Compound & Space group & Case & Functional & Average volume per atom [A^3/atom] & lab value \\
\hline
intermetallic Ru$_2$AgCu$_5$ & P3m1 & uniaxial strain ∥ [0001]: +3% & MS-B86bl & 13.1 & - \\
TiTaVO6 & I41md & - & r2SCAN+U & 10.9 & - \\
yttrium rhodium silicide YRhSi & P4/nmm & - & SevenNet-0 (machine-learned potential) & 19.3 & - \\
MgMnP$_2$O$_7$ & P$\bar{1}$ & - & r2SCAN+U & 11.4 & - \\
Ba2MgGa2P4 & C2/m & - & DFT (r2SCAN) & 23.8 & - \\
barium metatitanate & P6$_3$/mmc & - & DFT (r2SCAN) & 13.6 & BaTiO3 (R3m): volume = 12.84 Å³/atom (diffraction) \\
Mo3S3Br & R-3 & - & DFT (r2SCAN) & 19.9 & volume = 19.46 Å³/atom (diffraction) \\
Ca$_2$MgSbN & P4/mmm & - & DFT (r2SCAN) & 20.7 & - \\
In$_3$AlP$_3$Sb & Pmm2 & - & revTPSS & 26.6 & - \\
monoclinic RbK2TlCl4 & P2/m, #10 & - & SevenNet-l3i5 (machine-learned potential) & 34.4 & - \\
lanthanum tin germanide La$_8$Sn$_2$Ge & C2/m & - & DFT (r2SCAN) & 32.4 & - \\
scandium vanadium cobalt antimonide Sc$_2$V$_5$Co$_6$Sb$_7$ & I$\bar{4}$m2 & - & DFT (PBEsol) & 17.0 & - \\
TeO2 & Ima2 & - & DFT (PBEsol) & 16.4 & TeO2 (P41212): volume = 14.70 Å³/atom (diffraction) \\
CH7P7O4 & Pc & +1% biaxial strain in the (100) plane & r2SCAN+D3(BJ)-ATM & 14.8 & - \\
zirconium silicide ZrSi$_{64}$ & P$\bar{4}$3m & - & DFT (r2SCAN) & 20.1 & - \\
MgCd5Te6 & C222 & - & DFT (PBEsol) & 34.1 & - \\
Ag$_2$AlSbTe$_4$ & I$\bar{4}$ & - & r2SCAN+rVV10 & 33.4 & - \\
Ti$_3$Mn$_3$GeSi$_2$ & P$\bar{6}$ & - & DFT (r2SCAN) & 14.6 & - \\
tetragonal AISe & - & - & r2SCAN+rVV10 & 27.6 & volume = 27.27 Å³/atom (diffraction) \\
yttrium nickel phosphide YNi$_4$P$_3$ & P4/mmm & - & DFT (r2SCAN) & 13.1 & - \\
manganese(III) iodide & P6$_3$/mcm & all spins aligned parallel & DFT-LDA & 30.2 & - \\
NbPtAg4 & F-43m & - & hybrid DFT (HSE06) & 17.2 & - \\
iron tantalum selenide FeTaSe$_3$ & Cmc2$_1$ & - & r2SCAN+rVV10 & 21.7 & - \\
intermetallic Ba$_2$Pt$_6$InGa & R$\bar{3}$m & - & DFT (r2SCAN) & 23.1 & - \\